Calculated properties

With DFT-PBEsol, we obtain for half-Heusler ScPtSb a frequency of the lowest Γ-point optical mode (negative values denote imaginary frequencies) of 157.9 cm⁻¹, a mean linear thermal expansivity at 300 K of 8.615 ×10⁻⁶ K⁻¹, a Grüneisen constant γ at 300 K of 1.740, a Cp at 300 K of 71.70 J/(mol K) and a third-law entropy at 298.15 K of 103.26 J/(mol K).
Experimentally, TaB2 (P6/mmm) has a linear thermal expansion coefficient of 7.9 10⁻⁶/K (mean coefficient, dilatometry), a linear thermal expansion coefficient of 5.85 10⁻⁶/K (polycrystal, in the basal plane, 298 to 1023 K, high-temperature X-ray diffraction), a linear thermal expansion coefficient of 7.14 10⁻⁶/K (along c, 300 to 1000 K, X-ray diffraction) and a heat capacity of 48.12 J/(mol K) (AlB2 type). Calculations on AlB2-type tantalum diboride (TaB2) [#191] with DFT-PBEsol yield a frequency of the lowest Γ-point optical mode (negative values denote imaginary frequencies) of 418.6 cm⁻¹, a mean linear thermal expansivity at 300 K of 5.981 ×10⁻⁶ K⁻¹, a basal-plane linear expansion coefficient α⊥ at 300 K of 2.963 ×10⁻⁶ K⁻¹, a c-axis coefficient of thermal expansion (CTE) at 300 K of 12.02 ×10⁻⁶ K⁻¹, a Grüneisen constant γ at 300 K of 1.873 and a Cp at 300 K of 50.49 J/(mol K).
Calculations on Ga₃P₂N [#156] with PET-OMAD-S (machine-learned potential) yield a frequency of the lowest Γ-point optical mode (negative values denote imaginary frequencies) of 67.15 cm⁻¹, a mean linear thermal expansivity at 300 K of 6.823 ×10⁻⁶ K⁻¹, a basal-plane linear expansion coefficient α⊥ at 300 K of 8.746 ×10⁻⁶ K⁻¹, a c-axis coefficient of thermal expansion (CTE) at 300 K of 2.976 ×10⁻⁶ K⁻¹, a Grüneisen constant γ at 300 K of 0.950 and a Cp at 300 K of 127.80 J/(mol K).
With DFT-PBE, we obtain for fluoroperovskite cesium calcium fluoride (CsCaF3) a frequency of the lowest Γ-point optical mode (negative values denote imaginary frequencies) of 81.19 cm⁻¹, a mean linear thermal expansivity at 300 K of 19.07 ×10⁻⁶ K⁻¹, a Grüneisen constant γ at 300 K of 1.337, a Cp at 300 K of 118.15 J/(mol K) and a third-law entropy at 298.15 K of 173.15 J/(mol K).
With DFT-PBEsol, we obtain for Li₃In₂ [#166] a frequency of the lowest Γ-point optical mode (negative values denote imaginary frequencies) of 98.26 cm⁻¹, a mean linear thermal expansivity at 300 K of 27.27 ×10⁻⁶ K⁻¹, a basal-plane linear expansion coefficient α⊥ at 300 K of 27.89 ×10⁻⁶ K⁻¹, a c-axis coefficient of thermal expansion (CTE) at 300 K of 26.03 ×10⁻⁶ K⁻¹, a Grüneisen constant γ at 300 K of 1.363 and a Cp at 300 K of 117.65 J/(mol K).
Experimentally, Ga2Se3 (cubic zinc blende with disordered cation vacancies, F-43m) has a standard entropy of 183.2 J/(mol K) (powder, 298 K, integration of measured heat capacity). Experimentally, Ga2Se3 (monoclinic, Cc) has a linear thermal expansion coefficient of 8.9 10⁻⁶/K. Experimentally, Ga2Se3 (α, F-43m) has a heat capacity of 116.3 J/(mol K) (298 K). Calculations on Ga₂Se₃ (digallium triselenide) [#167] with PET-OMAD-S (machine-learned potential) yield a frequency of the lowest Γ-point optical mode (negative values denote imaginary frequencies) of 43.68 cm⁻¹, a mean linear thermal expansivity at 300 K of 13.54 ×10⁻⁶ K⁻¹, a Grüneisen constant γ at 300 K of 1.563, a Cp at 300 K of 122.10 J/(mol K) and a third-law entropy at 298.15 K of 194.55 J/(mol K).
With PET-OMAD-S (machine-learned potential), we obtain for InSc2N3 [P3m1] a frequency of the lowest Γ-point optical mode (negative values denote imaginary frequencies) of 81.13 cm⁻¹, a mean linear thermal expansivity at 300 K of 3.560 ×10⁻⁶ K⁻¹, a Grüneisen constant γ at 300 K of 0.683, a Cp at 300 K of 114.54 J/(mol K) and a third-law entropy at 298.15 K of 113.58 J/(mol K).
When BaB6 (Pm-3m) is measured, the linear thermal expansion coefficient is 6.5 10⁻⁶/K and the standard entropy is 24.52 cal/(mol K) (298 K). With DFT-PBEsol, we obtain for BaB₆ (barium hexaboride) [#221] a frequency of the lowest Γ-point optical mode (negative values denote imaginary frequencies) of 188.7 cm⁻¹, a mean linear thermal expansivity at 300 K of 4.537 ×10⁻⁶ K⁻¹, a Grüneisen constant γ at 300 K of 0.997, a Cp at 300 K of 96.46 J/(mol K) and a third-law entropy at 298.15 K of 80.01 J/(mol K).